Computed values

SCAN+rVV10 run on Ga3VO7 (R3m, #160) (remark: doubtful: it includes the strain energy of another functional's geometry) finished: formation energy from the elements = -2.25 eV per atom
r2SCAN+rVV10 run on Pd3IrTe8 (C2/m) finished: bare Drude plasma energy = 3.62 eV, smallest eigenvalue of the unscreened plasma frequency tensor = 3.02 eV, lowest plasmon excitation energy = 18.65 eV, quasi-static Q_LSPR (−ε_1/ε_2) at 633 nm = 0.47, solar absorptance at zero transmittance = 33 %, visible transmittance T_vis at a film thickness of 10 nm = 21 %
HSE06 run on SrTa2O6 (Pnma), Ta 4f7/2 core level finished: core-electron binding energy (CEBE) measured from the VB top = 22.49 eV
r2SCAN run on InFeNAs (R3m, #160) finished: length of lattice vector c = 45.60 Å
r2SCAN run on Sc12ZnAl3 (P4/mmm, #123) finished: Zn local moment = -0.04 μB
r2SCAN run on Ba2SrInC (P4/mmm), on the lattice of Ba2SrInO finished: density of states within about 0.2 eV of the Fermi energy = 1.536 states/eV per atom, free-carrier plasma energy averaged over all directions = 4.382 eV, ħω_p,ab = 4.429 eV, c-axis Drude plasma frequency = 4.285 eV, orientation-averaged ρλ product = 10.82 10⁻¹⁶ Ω m², in-plane ρ_0 × λ (⊥ c) = 10.98 10⁻¹⁶ Ω m²
r2SCAN+rVV10 run on RaBa3Ce4As8 (R-3m, #166) finished: net magnetization = 0.00 μ_B/atom
r2SCAN and HSE06 run on GdCuOSe (P4/nmm, #129) finished: wavenumber ν̃ of the most intense IR line = 345 cm-1, integrated molar absorption coefficient of the strongest IR band = 1326 km/mol, IR intensity summed over all modes = 2489 km/mol, maximum polar-mode LO frequency ω_LO = 567 cm-1
r2SCAN run on Rb3EuV2O8 (P-3m1, #164) finished: m_h (∥ ab) = 7.3 mₑ
vdW-DF2 run on Zr3Mn3Ge2Si, (10-10) slab, thickness ≈ 11 Å, indices referred to the ordered cell, Sn substituted for the outermost Ge finished: net magnetization = 0.68 μ_B/atom
r2SCAN run on B2 RhIn, substitutional Bi impurity at the Rh site, sublattice concentration 1/16 finished: ΔE_sub = 4.12 eV
r2SCAN+rVV10 run on C18H30Ag6N4O18S2 (P-1, #2) finished: elastic stiffness C45 = -0.7 GPa, elastic stiffness C46 = 1.0 GPa, elastic stiffness C56 = 0.3 GPa
r2SCAN+rVV10 run on C32H40N2O4 (P1, #1) finished: splitting of the top two valence bands = 0.22 eV
HSE06 run on NaLi2CrO4 (100) (I-42m, #121), 7.5 Å slab (remark: doubtful: it includes the strain energy of another functional's geometry) finished: specific surface energy = 0.73 J m-2
r2SCAN run on Pd2Cu3Ga8 (Cmmm, #65) finished: nearest-neighbour bond length d(Pd–Ga) = 2.48 Å, nearest-neighbour bond length d(Cu–Ga) = 2.57 Å
r2SCAN+SOC run on V5Ru3 (P4/mmm, #123) finished: calculated VBM–CBM gap = 0.00 eV
SCAN+rVV10 run on Nb4Te3SeS4 (Pm) (remark: doubtful: it includes the strain energy of another functional's geometry) finished: energy relative to the composition-weighted average of NbSeS and NbTeS in their R3m forms = -6.603 meV per atom
r2SCAN run on Ca4P6O19 (P-1, #2) finished: elastic stiffness C11 = 130 GPa, elastic stiffness C12 = 38.7 GPa, elastic stiffness C13 = 35.4 GPa, elastic stiffness C22 = 133 GPa, elastic stiffness C23 = 39.5 GPa, elastic stiffness C33 = 128 GPa
r2SCAN run on Mg2HgS2Te (I-4m2, #119) finished: average volume per atom = 27.2 Å^3/atom
r2SCAN with HSE06 band edges run on ferroelectric orthorhombic hafnia, interstitial O finished: no. of unpaired electrons for defect charge +2 = 0.00, no. of unpaired electrons for defect charge +1 = 1, no. of unpaired electrons for defect charge 0 = 0.00, no. of unpaired electrons for defect charge -2 = 0.00
r2SCAN run on LaSeF (lanthanum fluoride selenide) (P63/mmc, #194) finished: wavenumber ν̃ of the most intense IR line = 292 cm-1, integrated molar absorption coefficient of the strongest IR band = 542 km/mol, IR intensity summed over all modes = 1181 km/mol, maximum polar-mode LO frequency ω_LO = 365 cm-1
r2SCAN run on maghrebite (MgAl2(AsO4)2(OH)2·8H2O) finished: convex hull distance ΔE_hull = 0.0 meV per atom, crystal binding energy relative to isolated atoms = 4.13 eV per atom, density = 2.55 g/cm^3 [expt.: density = 2.46 g/cm³ (maghrebite, triclinic, X-ray density from cell)]
r2SCAN run on LaY4 (Cmmm, #65) finished: formation energy from the elements = 0.05 eV per atom
DD-RSH-CAM run on CuCrO2 (Cmcm) finished: calculated widest gap in the density of states around E_F = 3.928 eV, calculated HOMO-LUMO gap = 3.928 eV, maximum local spin moment = 2.644 μB [expt.: CuCrO2 (R-3m): ordered moment = 2.8 μB (single crystal, for Cr, 5 K, neutron diffraction); CuCrO2 (R-3m): band gap = 3.2 eV]